{"compound": "Co₂PtAl₃", "space_group": "P3̄m1, no. 164", "method": "r²SCAN", "remark": "the magnetic order is undecided", "site magnetic moment (max.) [μ_B]": 1.15, "μ_0M_s [T]": 0.00, "magnitude of the spin polarisation of the Fermi-level density of states [%]": 0.00, "ferromagnetic stabilization energy relative to the lowest competing magnetic order [meV per magnetic atom]": -2}
{"compound": "UPd₂Al₃", "space_group": "P6/mmm, no. 191", "method": "r²SCAN", "site magnetic moment (max.) [μ_B]": 2.43, "μ_0M_s [T]": 0.00, "magnitude of the spin polarisation of the Fermi-level density of states [%]": 0.00, "ferromagnetic stabilization energy relative to the lowest competing magnetic order [meV per magnetic atom]": -53, "experimental value": "ordered moment = 0.85 μB (hexagonal, for U)"}